First-principles data

- gold tin antimonide AuSn2Sb (#160): r²SCAN+rVV10 ΔH_f 0.01 eV per atom
- Na16Ba6N (Im-3m), neutral Ba-on-Na antisite (6-fold site), 46-atom cell: PBEsol near-Fermi-level density of states (DOS, window half-width ≈ 0.4 eV) 0.819 states/eV per atom
- sodium promethium terbium selenide Na3PmTb2Se6 (#12): r²SCAN+rVV10 m_e*[100] 0.44 m_0, electron m* (∥ b) 0.44 m_0, out-of-plane (⊥ ab) electron effective mass m* 0.64 m_0
- C5H4Cl2Cu3N3 (#11): r²SCAN+rVV10 shifted to the HSE06 gap n(0) 2.02, electronic contribution to the dielectric constant 4.06, refractive index at 589 nm 2.16, optical anisotropy Δn in the long-wavelength limit 0.390, Δn at 589 nm 0.528, photon energy at which the direct absorption coefficient reaches 1 μm⁻¹ 2.21 eV
- DyCoC6N6 (#194): r2SCAN Dy phonon band center 139 cm⁻¹, Co phonon band center 359 cm⁻¹, C phonon band center 746 cm⁻¹, N phonon band center 546 cm⁻¹
- intermetallic Nb2InSn3 (#43): HSE06 volume per atom 22.6 Å³ per atom
- Y3GaTe2 (Immm): r²SCAN+rVV10 shortest Y–Ga distance 2.89 Å, shortest Y–Te distance 3.05 Å
- NbP2 (C2/m): r²SCAN + spin-orbit coupling (remark: The undoped crystal's own electrons and holes change the coefficient by 10 μV/K or more up to 10²⁰ per cm³ at 300 K, up to 10²¹ at 600 K and up to 10²¹ at 900 K, and the second set's often at heavier doping and lower temperature too. Those values, of which some even have their sign reversed, hang on the overlap, and on giving electrons and holes the same relaxation time. r2SCAN can close a real gap. HSE06 gives these bands no gap) Seebeck coefficient at zero doping and T = 300 K 26 uV/K, Seebeck coefficient at zero doping and T = 600 K 14 uV/K, Seebeck coefficient at zero doping and T = 900 K -3 uV/K
- intermetallic NbVMo (#156): HSE06 near-Fermi-level density of states (DOS, window half-width ≈ 0.2 eV) 0.895 states/eV per atom, mean magnitude of the group velocity on the Fermi surface 5.009 10⁵ m/s, VRH shear modulus G 68.97 GPa, isotropic Young's modulus in the Voigt–Reuss–Hill (VRH) scheme 186.8 GPa, stiffness matrix element C11 317.8 GPa, stiffness matrix element C12 181.3 GPa [experiment: NbVMo (alloy, Im-3m): shear modulus 61.1 GPa (Hill average of constants from in-situ neutron diffraction), Young's modulus 167.9 GPa (Hill average of constants from in-situ neutron diffraction)]
- B7N5P2 (#160), Te-for-P substitution (site 1 of 2), with 16.7% tellurium: r²SCAN+D4+SOC near-Fermi-level density of states (DOS, window half-width ≈ 0.4 eV) 0.081 states/eV per atom
- RbH2PO3 (P21/c): r2SCAN energy above the convex hull 4 meV atom⁻¹, cohesive energy 4.22 eV per atom, mass per unit volume 2.75 g cm⁻³
- silver silicide Ag5Si (#189): MACE-MPA-0 (machine-learned potential) (remark: without LO-TO splitting) maximum zone-center phonon frequency (no LO-TO splitting) 168 cm⁻¹